compound	space group	case	theory	remark	magnetic moment per atom [μ_B/atom]	measured
SrGa	Pm-3m, #221	-	DFT-r2SCAN	-	0.00	-
CsSn2Br5	I4/mcm	-	r2SCAN+rVV10	-	0.00	-
Ge2AsP3	Pnma, #62	-	r2SCANh	-	0.00	-
RhRuBr6	P-31m, #162	-	r2SCAN+rVV10	-	0.00	-
Tl2HfO2F2	Cmmm, #65	-	DFT-HSE06	-	0.00	-
Sr2Y2Cu5Si	R3m, #160	-	DFT-r2SCAN	-	0.00	-
Ho3Rh2Ge3	Cmcm, #63	-	r2SCAN+rVV10	4f moments left out	0.00	-
Li2C6Te	P-3m1	-	r2SCAN+rVV10	-	0.00	-
GdMgPt	P-62m, #189	-	DFT-PBE	-	0.00	net moment = 2.41 μB/atom
PbLuAgF6	P-3, #147	-	PBE0	-	0.00	-
Rb2At6IBr	P1, #1	-	r2SCAN+rVV10	-	0.00	-
PdRhTe2	P-3m1	-	r2SCAN+rVV10	-	0.00	-
Zr5Al3	I4/mcm	-	DFT-r2SCAN	-	0.32	-
TiTeS	P3m1, #156	-	r2SCAN+rVV10	-	0.00	-
KAg2BaTe4	I4mm, #107	-	r2SCAN+rVV10	-	0.00	-
Na(NH3)I	P2_1/m, #11	-	r2SCAN+rVV10	-	0.00	-
Ca3Ge	Pnma, #62	-	DFT-r2SCAN	-	0.00	-
K2NiF4-type Rb2MgF4	I4/mmm	-	DFT-r2SCAN	-	0.00	-
Rh2CoGa	P4/mmm, #123	-	DFT-r2SCAN	-	0.78	-
KNbO3	P4mm	-	DFT-r2SCAN	-	0.00	-
Li2B4O7	Pmn21	-	DFT-r2SCAN	-	0.00	-
PZT 50/50	P4mm, #99	-	r2SCAN+rVV10	-	0.00	-
Li2Au2In	P4_12_12, #92	-	DFT-r2SCAN	-	0.00	-
tristrontium dibismuthide	R-3c, #167	-	r2SCAN+rVV10	-	0.00	-
Co2GeSiS6	P42cm	-	DFT-r2SCAN	-	0.00	-
MnRuAs	P-62m, #189	(0001)-plane biaxial strain: +3%, cell clamped out of plane	DFT-PBEsol	-	1.35	unstrained MnRuAs (Fe2P type, P-62m): saturation moment per atom = 1.3 μB
RhAsO	P213	-	DFT-PBE	-	0.00	-
TaNbSn	P3_112, #151	-	DFT-r2SCAN	-	0.00	-
ZrPtGa	P-62m, #189	-	DFT-r2SCAN	-	0.00	-
Mg3Ni6SiB2	R-3m, #166	-	DFT-r2SCAN	-	0.00	-
Fe2IBr3	Pm, #6	-	r2SCAN+rVV10	-	0.00	-
K2CrBr4	Cmce, #64	-	r2SCAN+rVV10	the magnetic order is undecided	0.57	-